Task: estimate the DFT (r2SCAN) result for the lead tin zinc sulfide PbSn2ZnS4 (space group Cm) ((100) biaxial strain, ε = -3%).
Answer: lowest optical phonon at the zone centre (negative if imaginary) 46.55 cm⁻¹, mean electronic relative permittivity 9.364 and long-wavelength refractive index (mean over directions) 3.060

Task: estimate the Stillinger-Weber (force field) result for Zn4HgSe4Te (space group Imm2).
Answer: lowest optical phonon at the zone centre (negative if imaginary) 43.66 cm⁻¹

Q: What does DFT (r2SCAN) give for XA-type CoFe2Si (+1.5% (001) biaxial strain, out-of-plane dimension fixed)?
A: The lowest optical phonon at the zone centre (negative if imaginary) is 253.7 cm⁻¹.

Task: estimate the SevenNet-l3i5 (machine-learned potential) result for TiZnAl intermetallic (space group P-6m2) (using the TiZnGa cell parameters).
Answer: lowest optical phonon at the zone centre (negative if imaginary) 126.0 cm⁻¹

Q: What does DFT (r2SCAN) give for Ba2PdAuP2 (space group P-6m2) (at 2 GPa)?
A: The lowest optical phonon at the zone centre (negative if imaginary) is 64.76 cm⁻¹.

Q: What does PET-OMat-S (machine-learned potential) give for epsilon-tricobalt nitride?
A: The lowest optical phonon at the zone centre (negative if imaginary) is 135.9 cm⁻¹.

Q: What does DFT (PBEsol) give for Ti3GaAl2 intermetallic (space group Cmmm)?
A: The lowest optical phonon at the zone centre (negative if imaginary) is 166.2 cm⁻¹, the electron-phonon coupling constant λ is 0.400 and the electrons' mean free path at 300 K is 5.334 nm.

Task: estimate the HISS result for VSb2 (space group I4/mcm) (-3% biaxial strain in the (110) plane).
Answer: lowest optical phonon at the zone centre (negative if imaginary) 131.7 cm⁻¹

Q: What does PET-MAD-S 1.6+D3(BJ) (machine-learned potential) give for ZnMgSi2Sb3P (space group P1) (uniaxially strained by -1.6% along [001])?
A: The lowest optical phonon at the zone centre (negative if imaginary) is 59.34 cm⁻¹.

Q: What does DFT (PBEsol) give for the rubidium rhodium selenide RbRhSe2 (space group R-3m)?
A: The lowest optical phonon at the zone centre (negative if imaginary) is 74.70 cm⁻¹.

Task: estimate the hybrid DFT (HSE06) result for Zn3MgGe4As8 (space group P1) (using the MgZn3Si4As8 cell parameters).
Answer: lowest optical phonon at the zone centre (negative if imaginary) 51.64 cm⁻¹

Task: estimate the DFT (PBEsol) result for Zn3HgS3Te (space group R3m) (+1.6% strain along [1-100], no Poisson relaxation).
Answer: lowest optical phonon at the zone centre (negative if imaginary) 11.03 cm⁻¹

Task: estimate the MACE-MPA-0 (machine-learned potential) result for the zinc copper gallium selenide Zn2CuGaSe4 (space group Amm2).
Answer: lowest optical phonon at the zone centre (negative if imaginary) 46.42 cm⁻¹

Q: What does hybrid DFT (HSE06) give for Ta2W2Ru intermetallic (space group C2/m)?
A: The lowest optical phonon at the zone centre (negative if imaginary) is 121.5 cm⁻¹.

Task: estimate the DFT (PBEsol) result for CaSnSSe (space group Pmm2).
Answer: lowest optical phonon at the zone centre (negative if imaginary) 35.04 cm⁻¹

Task: estimate the DFT (PBEsol) result for hafnon (hafnium silicate).
Answer: lowest optical phonon at the zone centre (negative if imaginary) 135.5 cm⁻¹, mean lattice thermal conductivity at 300 K 19.26 W/(m K), lattice thermal conductivity across the c axis at 300 K 18.72 W/(m K), lattice thermal conductivity along the c axis at 300 K 20.33 W/(m K) and mean lattice thermal conductivity at 300 K with a single isotope of each element 19.38 W/(m K)
Experiment gives it a thermal conductivity of 11 W/(m K) (polycrystal, 295 K) and a thermal conductivity of 13.3 W/(m K) (polycrystal, 97.6% dense, 303 K, laser flash and hot disk).